Calculated properties

compound	space group	system	experimental value	method	remark	result
2H-SiC	P6_3mc, No. 186	-	volume = 10.34 Å³/atom (diffraction)	GFN1-xTB (tight binding)	-	average volume per atom 11.3 Å³ per atom
Cs2InAlF6	Fm-3m	-	-	hybrid DFT (HSE06)	-	calculated E_gap 5.50 eV
InKC2O6	C2/c, No. 15	-	-	hybrid DFT (HSE06)	-	calculated minimum vertical gap between the valence and conduction bands 1.09 eV; mass density 2.68 g/cc
MoW2O9	P-3m1, No. 164	-	-	DFT (LDA)	-	formation enthalpy -2.42 eV/atom
Fe2O3	Cm, No. 8	-	Fe2O3 (trigonal, R-3c): formation enthalpy = -822.2 kJ/mol (293 K)	r²SCAN+U	-	formation enthalpy -1.63 eV/atom
cubic Hf3N4	I-43d	carriers: electrons	-	hybrid DFT (HSE06)	-	smallest HSE06 direct gap between the first and second conduction bands near the band edge 0.00 eV; minimum direct CB1–CB2 splitting near the CBM (HSE06, up to 5 eV) 0 eV
HgSeO2F	P-1	-	-	the Bethe-Salpeter equation (on r²SCAN's bands)	-	BSE binding energy of the lowest singlet exciton 1.009 eV; first bright exciton energy above S1 0.000 meV; total oscillator strength f_tot of the first bright exciton 2.36 per nm³; oscillator strength of the first bright exciton along its strongest polarization direction 7.1 per nm³; energy of the lowest singlet exciton relative to the lowest triplet 556.3 meV
Cu4Sc3Si4	Immm, No. 71	(121) surface plane	-	RPBE	-	adsorption energy of atomic carbon at the GGA-RPBE level 2.60 eV
cubic Na3Sb	-	-	Na3Sb (P63/mmc): volume = 29.48 Å³/atom (diffraction)	SevenNet-l3i5+D3(BJ) (machine-learned potential)	-	average volume per atom 24.8 Å³ per atom
TiTaVC3	I4mm	-	-	PET-OMat-S (machine-learned potential)	-	stiffness matrix element C44 160.0 GPa; νH 0.226; vL (polycrystal) 7.821 km/s; transverse acoustic velocity vT in polycrystalline form 4.651 km/s; θD from the mean sound velocity 706.2 K
CdI2-type HfS2	-	-	band gap = 1.9 eV	r²SCAN+D4	-	calculated E_gap 1.43 eV
Pd7Be	R3	-	-	DFT (r2SCAN)	the magnetic order is undecided	magnetization M 0.12 μ_B/atom